{"compound": "monoclinic C₁₀H₆O₆", "space_group": "C2/c", "method": "HSE06+D3", "theoretical minimum direct band gap [eV]": 3.503}
{"compound": "rhombohedral Al₂LaYO₆", "space_group": "R3̄", "method": "r2SCAN meta-GGA", "theoretical minimum direct band gap [eV]": 4.603}
{"compound": "triclinic ZnNa₂Br₂I₂", "space_group": "P1", "system": "on the lattice of Ag2ZnBr2I2", "method": "HSE06 hybrid DFT", "theoretical minimum direct band gap [eV]": 4.412}
{"compound": "monoclinic AuBaSbSe₃(010) surface", "space_group": "P2₁/m", "system": "8.1 Å film", "method": "r²SCAN+SOC", "theoretical minimum direct band gap [eV]": 1.345}
{"compound": "rhombohedral In₂CdSiO₆", "space_group": "R3", "method": "GW (G₀W₀@r²SCAN)", "theoretical minimum direct band gap [eV]": 2.824}
{"compound": "tetragonal ordered Si₀.₁Ge₀.₉", "space_group": "I4̄m2", "system": "+1.6% uniaxial strain along [110], other dimensions held", "method": "r²SCAN0", "theoretical minimum direct band gap [eV]": 1.587, "total energy per atom referenced to zero strain [meV per atom]": 2.572, "applied uniaxial stress (σ > 0 for tension) [GPa]": 2.297}
{"compound": "tetragonal Ba₂H₂BrI", "space_group": "P4mm", "method": "r²SCAN+D3(BJ)", "theoretical minimum direct band gap [eV]": 3.370}
{"compound": "orthorhombic CdZnSSe", "space_group": "Pmc2₁", "experiment": "Cd0.5Zn0.5S0.5Se0.5 (wurtzite, P63mc): band gap 2.45 eV (film, 300 K, optical transmission)", "method": "DFT-LDA", "theoretical minimum direct band gap [eV]": 0.963}
{"compound": "Ca2BiCl", "space_group": "R-3m", "method": "PBEsol+D3", "theoretical minimum direct band gap [eV]": 0.522}
{"compound": "monoclinic Rb₄HFBr₂", "space_group": "P2/m", "method": "HSE06 hybrid DFT", "theoretical minimum direct band gap [eV]": 4.918, "arithmetic mean of the Voigt and Reuss shear moduli [GPa]": 7.22, "VRH Young's modulus [GPa]": 18.45, "Poisson's ratio from the Hill-averaged bulk and shear moduli": 0.278, "longitudinal sound velocity v_l (polycrystalline) [km s⁻¹]": 2.677, "S-wave velocity of the polycrystalline material [km s⁻¹]": 1.485}
{"compound": "pyrite-type SiN₂", "system": "-2.4% biaxial strain in the (001) plane", "method": "HSE06 hybrid DFT", "theoretical minimum direct band gap [eV]": 7.401, "directional harmonic mean hole mass ⟨1/m_h*⟩⁻¹ [m_e]": 0.678, "total energy per atom referenced to zero strain [meV per atom]": 25.67, "mean biaxial stress (tension positive) [GPa]": -24.75}
{"compound": "trigonal Sn₂Hf₂S₅Se₃", "space_group": "P3m1", "method": "HSE06+D3", "theoretical minimum direct band gap [eV]": 2.174}